Task: estimate the r²SCAN result for BiMoO4Cl (C2/m, No. 12).
Answer: r2SCAN band gap without spin-orbit coupling 3.58 eV

Task: estimate the r²SCAN result for Cu3TaTeSe2S (Cm, No. 8).
Answer: r2SCAN band gap without spin-orbit coupling 1.60 eV

Q: What does r²SCAN give for Cs2RbScF6 (Fm-3m, No. 225)?
A: The r2SCAN band gap without spin-orbit coupling is 7.61 eV.

Task: estimate the r²SCAN result for C7H9N3O (P21/c).
Answer: r2SCAN band gap without spin-orbit coupling 3.00 eV

Task: estimate the r²SCAN result for lanthanum indate (Imma, No. 74).
Answer: r2SCAN band gap without spin-orbit coupling 3.38 eV

Q: What does r²SCAN give for Al2SiO5 (Pm)?
A: The r2SCAN band gap without spin-orbit coupling is 5.08 eV.
When Al2SiO5 (Pnma) is measured, the band gap is 9.1 eV (single crystal, XPS valence edge plus core-level electron energy loss onset).

Q: What does r²SCAN give for Na2Nb2O5Cl2 (I4/mmm)?
A: The r2SCAN band gap without spin-orbit coupling is 1.98 eV.

Task: estimate the r²SCAN result for NaCaBi (P-62m).
Answer: r2SCAN band gap without spin-orbit coupling 0.81 eV

Q: What does r²SCAN give for NaAg5Cl6 (C2/m, No. 12)?
A: The r2SCAN band gap without spin-orbit coupling is 1.83 eV.

Task: estimate the r²SCAN result for CsRbPdH2 (R3m, No. 160).
Answer: r2SCAN band gap without spin-orbit coupling 2.18 eV

Task: estimate the r²SCAN result for Ba10N5Cl4F (R-3m).
Answer: r2SCAN band gap without spin-orbit coupling 1.17 eV

Q: What does r²SCAN give for Ca3As2F (C2/c, No. 15)?
A: The r2SCAN band gap without spin-orbit coupling is 1.03 eV.